- Hf₂Al in I4/mcm, tetragonal, at the lattice parameters of Hf₂Si: DFT-HSE06 (remark: without LO-TO splitting) top zone-centre optical mode 436 cm^-1
- NaCo(SO₄)F·2H₂O in P2₁/m, monoclinic: r2SCAN+U and HSE06 wavenumber of the highest-lying longitudinal polar phonon 3636 cm^-1
- MgNiRh₄In₂ in P4/mmm, tetragonal: DFT-r2SCAN In 5p orbital occupancy per atom 2.3, occupied In 5p band centre relative to EF -3.53 eV
- Ba₂AgSbO₆ in I4/m, tetragonal: r2SCAN + SOC (remark: The undoped crystal's own electrons and holes change the coefficient by 10 μV/K or more up to 10¹⁸ per cm³ at 600 K and up to 10²⁰ at 900 K, and the second set's often at heavier doping and lower temperature too. Those values, of which some even have their sign reversed, hang on the gap, and on giving electrons and holes the same relaxation time. r2SCAN usually makes a gap too narrow. HSE06 gives these bands a gap of 1.86 eV) intrinsic conductivity normalised by the relaxation time τ at 600 K 0.0024 ×10¹⁸ per Ω m s, intrinsic conductivity normalised by the relaxation time τ at 900 K 0.086 ×10¹⁸ per Ω m s
- TiMo₂S₂Se₄ in P3m1, trigonal: r2SCAN+D3(BJ) formation enthalpy -0.96 eV atom⁻¹
- RbCuMnS₂ in I-4m2, tetragonal: DFT-r2SCAN maximum sphere-projected spin moment 3.97 μB
- gold(111) on top of Ti-terminated calcium titanate (010): r2SCAN+rVV10 with HSE06 band edges electron Schottky barrier 0.895 eV
- LaScF₆ (100) surface in Fm-3m, cubic, terminated by F over LaScF₄, from the bulk band edges: DFT-r2SCAN E_vac − E_CBM 2.49 eV
- BaLu2PdO5 in P4/mbm: r2SCAN shifted to the HSE06 gap E_onset (direct absorption, α = 1/μm) 3.92 eV, theoretical E_onset − Eg 0.21 eV, E_onset (direct absorption, α = 10/μm) 4.23 eV, coefficient of direct absorption for 589 nm light 0.00 per μm, ideal solar cell efficiency for a 0.5 μm thick absorber with direct absorption only 0.1 %
- BaMo(AsO₄)₂ in P-3, trigonal: r2SCAN+U Ba 5p orbital occupancy per atom 6.0, occupied Ba 5p band center relative to the valence band maximum -11.37 eV, Mo 4d orbital occupancy per atom 3.7, occupied Mo 4d band center relative to the valence band maximum -3.53 eV, As 4s orbital occupancy per atom 0.5, occupied As 4s band center relative to the valence band maximum -9.35 eV
- Ag₄Au₅Zn in P4/mmm, tetragonal: DFT-r2SCAN average interband dielectric loss factor ε″ over the 800–2500 nm band 18
- Zr₃NbAl₂C₂ in P-6m2, hexagonal: MS0 (remark: doubtful: it includes the strain energy of another functional's geometry) formation enthalpy -0.67 eV atom⁻¹
- SrInSnH in P3m1, (11-20) surface: r2SCAN+rVV10 surface ionization potential (IP) 4.09 eV
- TiMn4Sn in F-43m: DFT-r2SCAN real permittivity ε′ at 633 nm -8.0, imaginary part of the dielectric function at 633 nm 30
- V₂CrIr₂CuGa₂ in P-4m2, tetragonal, at the lattice parameters of Ti₂CrIr₂CuGa₂: v2-sregTM N(E) within ~0.2 eV of EF 0.467 states/eV per atom
- Cs₃AgCa₂F₉ in C2/m, monoclinic: DFT-r2SCAN hole effective density of states (Nv) at 300 K 1.3e+21 cm^-3, ΔE to next VB (same spin) 1.04 eV, separation of the valence-band edges of the two spin channels 0.37 eV
- TaNbC₂ in P4/mmm, tetragonal: PBEsol + SOC superconducting energy gap 1.5 meV, relative spread of the superconducting gap 26 %, London magnetic penetration depth 34 nm, coherence length 69 nm, renormalized Sommerfeld coefficient γ0(1 + λep) 5.6 mJ/(K² mol of formula units), spin-summed Fermi-level DOS 0.33 per eV per atom
- SrZn(OH)₄·H₂O in P-1, triclinic, valence-band holes: HSE06 + SOC (remark: The holes are so heavy that they may hop rather than move in bands, which the calculation assumes) maximum power factor per unit relaxation time (PF/τ) at 300 K 14 ×10¹⁰ W/(m K² s), maximum power factor per unit relaxation time (PF/τ) at 600 K 17 ×10¹⁰ W/(m K² s), maximum power factor per unit relaxation time (PF/τ) at 900 K 16 ×10¹⁰ W/(m K² s)
- Ba₃Mg₃Sb₂AsH₃ in R3, rhombohedral: DFT-r2SCAN ε(0) 14.3
- Sc3AuIn2 in P4/mmm: DFT-r2SCAN N(E) within ~0.2 eV of EF 0.684 states/eV per atom
- LaAlF₆ in Fm-3m, cubic, under uniaxial strain of +2% in the [110] direction, other dimensions fixed: DFT-PBEsol theoretical minimum direct band gap 6.559 eV
- Dy2O2(SO4) in C2/c, at 600 K: DFT-r2SCAN median group velocity vg of the heat carriers in the most thermally resistive direction 1.7 km/s, median lifetime of phonons carrying heat along the worst-conducting direction 3.0 ps
- SrV(PO₄)₂ in P-1, triclinic: r2SCAN+U site-projected magnetic moment of V 0.80 μB
- Cd₃HgS₄ in Amm2, orthorhombic: DFT-PBEsol (remark: without LO-TO splitting) top zone-centre optical mode 295 cm^-1
- iron(110) on top of O-terminated PtCoO₂(01−11): r2SCAN+rVV10 interface separation energy 3.14 J/m2, interfacial work of adhesion (bounded above by 2γ of the metal) 3.14 J/m2, angle of contact 84 degrees, interface distance d_int 1.43 Å
- CsK₂Ag₃C₆ in C2/m, monoclinic: DFT-PBEsol theoretical E_gap 2.37 eV
- Li2U3O7(PO4)2 in I41/amd: DFT-HSE06 theoretical Eg^dir 4.54 eV, theoretical band gap with SOC 4.10 eV, theoretical lowest direct bandgap including spin-orbit interaction 4.15 eV
- palladium ditelluride in P-3m1, trigonal: DFT-r2SCAN unscreened plasma frequency 5.3 eV, r.m.s. band velocity at the Fermi level 0.75 ×10⁶ m/s, spin-summed Fermi-level DOS 0.49 per eV per atom, EPC constant λ 0.56, electron-phonon coupling parameter for transport 0.59, phonon energy ħω where cumulative λtr(ω) reaches λtr/2 10 meV; vs measured: plasma energy 4.5 eV (in the basal plane, 10 K, infrared reflectivity), electron–phonon coupling constant 0.59 (polycrystal, by McMillan's formula, McMillan formula with mu* = 0.13)
- amorphous Si63Y37 oxide: r2SCAN+rVV10 (remark: a learned potential made the glass) high-frequency relative permittivity (ε∞) 2.81, static dielectric constant κ 8.98
- HfZrAs₂S₂ in Imm2, orthorhombic: MACE-MPA-0 (machine-learned potential) modulus of rigidity (Hill average) 61.18 GPa, Hill-averaged Young's modulus 151.5 GPa, Poisson's ratio νH in the Hill approximation 0.238, aggregate compressional wave velocity VP 5.071 km/s, shear sound speed (polycrystalline) 2.973 km/s, Debye temperature ΘD from the average sound velocity 365.6 K
- ScCuBeP₂ in P3m1, trigonal: DFT-r2SCAN Sc 3d orbital occupancy per atom 1.8, occupied Sc 3d band centre relative to EF -3.46 eV, Cu 3d orbital occupancy per atom 9.7, occupied Cu 3d band centre relative to EF -3.99 eV, P 3p orbital occupancy per atom 4.0, occupied P 3p band centre relative to EF -4.23 eV
- LaRhAuGe₂ in P4/nmm, tetragonal: DFT-r2SCAN minimum rhodium–germanium bond distance d_min 2.40 Å, minimum gold–germanium bond distance d_min 2.69 Å, minimum lanthanum–germanium bond distance d_min 3.30 Å